Computed values

In experiments on unstrained Mg2Si (Fm-3m), the volume is 21.22 Å³/atom (diffraction). Within PET-OMat-S (machine-learned potential), beta-Mg₂Si (-1.2% uniaxial strain along [111]) is found to have a volume of 21.3 Å^3/atom.
MoBe4C3 in R-3m was studied in DFT (r2SCAN), where its volume equals 7.5 Å^3/atom.
tetragonal C2 Hf1 Nb1 in I4₁/amd, no. 141 was studied in DFT (PBEsol), where its volume equals 11.6 Å^3/atom.
Measurements on CaFeO2Cl (C2/m) find a volume of 16.21 Å³/atom (diffraction). CaFeO2Cl in P21/m was studied in r2SCAN+U, where its volume equals 14.9 Å^3/atom.
Experiment gives Hg3 Te4 Tl2 (C2/c) a volume of 31.42 Å³/atom (293 K, diffraction). Within DFT (PBE), monoclinic Hg3 Te4 Tl2 in C2/c, no. 15 is found to have a volume of 35.5 Å^3/atom.
YMnPO in P4/nmm was studied in r2SCAN+rVV10, where its volume equals 15.9 Å^3/atom.
rhombohedral Cr1 F6 Na1 Pd1 in R3, no. 146 was studied in r2SCAN+U, where its volume equals 13.6 Å^3/atom.
Ga1 Sb1 (at 1 GPa) was studied in DFT-LDA, where its volume equals 27.6 Å^3/atom.